Computed values

HSE06 hybrid DFT predicts that monoclinic KTiVCl$_6$ (space group C2/c, #15) has a calculated direct band gap of 2.33 eV.

r2SCAN meta-GGA predicts that orthorhombic BaMg$_2$Zn$_3$ (space group Cmcm, #63) has an absorption cross section per particle volume (C$_{abs}$/V) for a small sphere immersed in water, 400 to 700 nm of 15 μm²/μm³ and an absorption cross section per particle volume (C$_{abs}$/V) for a small sphere immersed in water, 700 to 1350 nm of 4.2 μm²/μm³.

HSE06 hybrid DFT gives MnN (space group I4/mmm) (-1% biaxial strain in the (001) plane) a calculated E$_{gap}$ of 0.00 eV.

r2SCAN meta-GGA predicts that orthorhombic Mg$_2$Pt$_3$Zn (space group Cmmm, #65) has an interband ε$_2$ at 0.5 eV of 21, an interband ε$_2$ at 0.75 eV of 14, an interband ε$_2$ at 1 eV of 14, an interband ε$_2$ at 1.25 eV of 19, an interband ε$_2$ at 1.5 eV of 20 and an interband ε$_2$ at 2 eV of 15.

r2SCAN meta-GGA predicts that tetragonal Y$_2$CoPt$_3$Si$_4$ (space group P$\bar{4}$m2, #115) has a mean atomic volume of 16.6 Å³ per atom.

r2SCAN+rVV10 predicts that BiSn3S6 (space group P21/m) has a stiffness matrix element C$_{44}$ of 14.0 GPa, a stiffness matrix element C$_{55}$ of 20.0 GPa, a stiffness matrix element C$_{66}$ of 28.4 GPa, a stiffness matrix element C$_{15}$ of 5.5 GPa, a stiffness matrix element C$_{25}$ of 6.9 GPa and a stiffness matrix element C$_{35}$ of 1.3 GPa.

r2SCAN meta-GGA predicts that orthorhombic TmNiIr (space group Imma, #74) (remark: 4f moments left out) has a net spin moment of 0.00 μ_B/atom.

HSE06 + SOC predicts that the Ga$_{0.5625}$In$_{0.4375}$As/Ga$_{0.0625}$In$_{0.9375}$P interface, coherently strained to (001)-oriented InP has a conduction band offset ΔE$_c$ (positive if lower in Ga0.5625In0.4375As) of 0.302 eV, a valence band offset ΔE$_v$ (positive if lower in Ga0.0625In0.9375P) of 0.436 eV, a calculated band gap of Ga0.5625In0.4375As of 0.627 eV and a calculated band gap of Ga0.0625In0.9375P of 1.365 eV.

r2SCAN meta-GGA gives Al2Se3 (space group R-3) a lowest zone-center optical phonon frequency (negative if imaginary) of 108.7 cm^-1, a κ$_l$,avg (300 K) of 3.632 W m-1 K-1, a κ$_L$ (⊥ c, 300 K) of 3.942 W m-1 K-1, a κ$_L$ along the c axis at 300 K of 3.013 W m-1 K-1 and a directionally averaged lattice thermal conductivity at 300 K without isotope scattering of 3.662 W m-1 K-1.

r2SCAN meta-GGA gives the (112) face of monoclinic Ag$_6$Ga$_5$ (space group Cm, #8) an E$_{surf}$ of 0.61 J m-2.

HSE06 hybrid DFT predicts that monoclinic RbAgRu$_2$O$_8$ (space group C2/m, #12) has a calculated E$_{gap}$ of 0.46 eV.

r2SCAN+rVV10 gives trigonal SbS (space group P$\bar{3}$m1, #164) a real part of the relative permittivity at 633 nm of 23 and an Im(ε) at 633 nm of 15.

r2SCAN meta-GGA gives orthorhombic SrB$_2$S$_4$ (space group Cccm, #66) a mean atomic volume of 19.6 Å³ per atom. In the lab, SrB2S4 (R-3) shows a volume of 21.93 Å³/atom (diffraction).

DFT (PBEsol) gives the (112) face of orthorhombic ZrIrSi (space group Pnma, #62) an E$_{surf}$ of 2.31 J m-2.

r2SCAN meta-GGA predicts that tetragonal VNi$_{12}$Ge$_3$ (space group P4/mmm, #123) has a (ρλ)_max (worst transport axis) of 83.8 ×10⁻¹⁶ Ω m².

r2SCAN+rVV10 gives triclinic C$_{12}$H$_{30}$N$_2$O$_{14}$ (space group P$\bar{1}$, #2) a stiffness matrix element C$_{45}$ of 2.3 GPa, a stiffness matrix element C$_{46}$ of -1.2 GPa and a stiffness matrix element C$_{56}$ of -1.2 GPa.